First-principles data

crystal	space group	system	functional	Sommerfeld coefficient γ [mJ/(mol K²)]	measured
RuGe	R-3m	-	PBEsol+DMFT	9.038	-
Ti2Fe3Pt3	Pmmm	-	PBEsol+DMFT	84.80	-
ZrV4W	F-43m	-	PBEsol+DMFT	30.768	-
rhombohedral LaNiO3	-	-	PBEsol+DMFT	10.365	Sommerfeld coefficient 11.7 mJ/(mol K²) (on a single crystal)
PtPd5GeSi2	Amm2	(010) surface, 11.2 Å film	PBEsol+DMFT	5.076	-
PdCo2Ge2	P4/mbm	-	PBEsol+DMFT	10.290	-
Ti2Au3Ag	P4mm	on the lattice of Sc2Au3Ag	PBEsol+DMFT	19.350	-
Ti2Ta2N3	I4/mmm	-	PBEsol+DMFT	9.338	-
LaNiAs	P6_3/mmc	-	PBEsol+DMFT	3.066	-
MAX-phase Ti2AlN	-	-1.5% biaxial strain in the (11-20) plane	PBEsol+DMFT	5.544	unstrained Ti2AlN (MAX phase, P63/mmc): Sommerfeld coefficient 5.92 mJ/(mol K²) (low-temperature heat capacity)
Sr2Ni2As2N(010)	C2/m	4.0 Å film	PBEsol+DMFT	18.403	-
Co2Si	Fm-3m	on the lattice of Ir2Si	PBEsol+DMFT	27.204	-
SrCo2Ga2	I4/mmm	-	PBEsol+DMFT	2.925	-
Ti3Ni2Ag3	P-62m	-	PBEsol+DMFT	20.264	-
In2VCl5Br	I4mm	-	PBEsol+DMFT	92.25	-
MoTiSSe3	Pm	-	PBEsol+DMFT	10.296	-